Calculated properties

Task: estimate the PBEsol result for Nb substituting for Ti in TiNiGe in P4/nmm (1 in 8).
Answer: electronic DOS in a window of about ±0.4 eV centered on the Fermi energy 0.595 states/eV per atom

Q: What does r2SCAN+rVV10 give for monoclinic Au₃Sn₂Bi₂ in No. 12?
A: The N_5d(EF) of Au in states/(eV·Au atom) is 0.086, the N_5s(EF) of Sn in states/(eV·Sn atom) is 0.077, the N_5p(EF) of Sn in states/(eV·Sn atom) is 0.37, the N_6s(EF) of Bi in states/(eV·Bi atom) is 0.027 and the N_6p(EF) of Bi in states/(eV·Bi atom) is 0.51.

Task: estimate the r²SCAN result for tetragonal ordered In₀.₇₅Ga₀.₂₅ in No. 123.
Answer: N_5s(EF) of In in states/(eV·In atom) 0.14, N_5p(EF) of In in states/(eV·In atom) 0.29, N_4s(EF) of Ga in states/(eV·Ga atom) 0.15 and N_4p(EF) of Ga in states/(eV·Ga atom) 0.30

Task: estimate the PBEsol result for rhombohedral Sc₂SbAsO₆ in No. 160 (+1.6% isotropic strain within the (101̄0) plane) (remark: without LO-TO splitting).
Answer: highest-frequency Γ mode without LO–TO splitting 734 cm^-1

Q: What does r2SCAN+rVV10 give for cubic Ca₆CeTe₈ in No. 225?
A: The average Bader charge of Ca is 1.47 e, the average Bader charge of Ce is 1.71 e and the average Bader charge of Te is -1.32 e.

Task: estimate the r²SCAN result for rhombohedral CaCu₉Ag₂ in No. 166.
Answer: NN Cu–Cu separation 2.42 Å, shortest Cu–Ag distance 2.82 Å and shortest Ca–Cu distance 2.86 Å

Q: What does r²SCAN give for hexagonal Ta₄InAlC₂ in No. 187 (remark: metallic, and in good metals electrons carry most of the heat)?
A: The bulk modulus divided by modulus of rigidity is 1.68, the longitudinal sound velocity vL is 5.36 km/s, the transverse elastic wave velocity vt is 3.09 km/s, the Debye sound velocity vD is 3.43 km/s, the Debye temperature (ΘD) is 415 K and the minimum lattice contribution to the thermal conductivity is 1.1 W/mK.

Task: estimate the revM11 result for RbLiCdTe2 in I-4m2.
Answer: calculated energy gap 6.2 eV

Task: estimate the HSE06 result for tetragonal Nb₇Ti in No. 139.
Answer: average volume per atom 18 Å^3/atom

Q: What does r2SCAN+rVV10 give for MgZnSe2 in Pmn21 (at 300 K)?
A: The 50% thermal conductivity accumulation frequency at 100 nm grain size is 61 cm^-1 and the 90% thermal conductivity accumulation frequency at 100 nm grain size is 115 cm^-1.

Q: What does HSE06 give for monoclinic C₄H₁₆I₄N₂O₂Sn in No. 14?
A: The calculated Eg (direct) is 1.56 eV, the calculated Eg^SOC is 1.29 eV and the calculated smallest direct gap including spin–orbit coupling (SOC) is 1.29 eV.

Q: What does r2SCAN+rVV10 give for tetragonal EuAu₂Cl₈ in No. 97?
A: The electric field gradient (EFG) Vzz at chlorine nuclei is 25.7 ×10²¹ V/m² and the EFG asymmetry parameter η at the Cl site is 0.24.

Task: estimate the HSE06 result for As-site Mo in tilasite (CaMg(AsO₄)F).
Answer: (+/0) defect level above the top of the valence band 4.45 eV, donor ionization energy (+/0) 1.87 eV and acceptor ionization energy (0/-) 5.91 eV

In the lab, unstrained BaAl4 (BaAl4 type, I4/mmm) shows a = 4.566 Å. In the lab, unstrained BaAl4 (I4/mmm) shows a density of 3.54 g/cm³ (X-ray density).
Task: estimate the r²SCAN result for tetragonal BaAl₄ in No. 139 (-1.5% isotropic strain within the (001) plane).
Answer: a 4.491 Å, unit cell dimension c 11.43 Å, crystallographic density Dx 3.533 g/cm³, mean nearest-neighbour distance 2.851 Å, smallest first-neighbour distance of barium 3.454 Å and first-shell Ba bond distance (max.) 3.634 Å

Experimentally, MgWO4 (P2/c) has a volume of 11.00 Å³/atom (diffraction).
Task: estimate the r2SCAN+rVV10 result for wolframite-type MgWO₄.
Answer: average volume per atom 11 Å^3/atom

Q: What does BEEF-vdW give for Sr4BiMoH4 in Cmmm?
A: The net magnetic moment μ is 0.5 μ_B/atom.